formula, symmetry, system, method, remark, result, measured
a-(Al₂O₃)₀.₅₁₄(Y₂O₃)₀.₂₂₉(Sc₂O₃)₀.₀₉₂(SiO₂)₀.₁₆₅, -, -, DFT-HSE06, a learned potential made the glass, theoretical gap with tail states 5.347 eV, -
TlPt₃O₄, No. 225, -, DFT-r2SCAN, -, mean Bader charge (Tl) 1.02 e; mean Bader charge (Pt) 0.91 e; mean Bader charge (O) -0.93 e, -
Ti₂MoB₂, No. 127, -, DFT-r2SCAN, -, colour CIELAB (L*) 75; colour CIELAB (a*) 1; colour CIELAB (b*) -2; colour CIELAB (C*) 2, -
CaNi₁₂, No. 139, -, DFT-r2SCAN, -, elastic constant (C11) 298 GPa; elastic constant (C12) 70.3 GPa; elastic constant (C13) 109 GPa; elastic constant (C33) 302 GPa; elastic constant (C44) 70.9 GPa; elastic constant (C66) 58.4 GPa, -
EuMn2As2, P-3m1, -, DFT-r2SCAN, -, states at the Fermi level 0.16 per eV per atom, -
LaBi₂O₄I, No. 123, -, DFT-r2SCAN, -, volume 19.7 Å³ per atom, volume 19.32 Å³/atom (diffraction)
WFe2Pt, P4/mmm, -, DFT-r2SCAN, -, interband ε2 (0.5 eV) 94; interband ε2 (0.75 eV) 76; interband ε2 (1 eV) 60; interband ε2 (1.25 eV) 50; interband ε2 (1.5 eV) 37; interband ε2 (2 eV) 27, -
YZrSe₃, No. 5, -, r2SCAN+rVV10, -, states at the Fermi level 0.47 per eV per atom, -
C₁₆H₆O₈Zn₂, No. 15, -, r2SCAN + spin-orbit coupling, -, valence spin splitting 0.00 meV; valence spin splitting coefficient α 0.00 eV Å; conduction spin splitting 0.00 meV; conduction spin splitting coefficient α 0.00 eV Å, -
CuInBr4, I-4, -, DFT-r2SCAN, doubtful: two programs disagree under PBEsol, lattice constant a 5.815 Å, -
AgCdInSe3, Cm, In vacancy, r2SCAN+rVV10 with HSE06 band edges, further charges may be stable, unpaired electrons (charge +1) 0.00; unpaired electrons (charge -1) 0.00; unpaired electrons (charge -2) 1, -
Cr₆C, No. 47, -, DFT-r2SCAN, -, net magnetic moment 0.00 μB per atom, -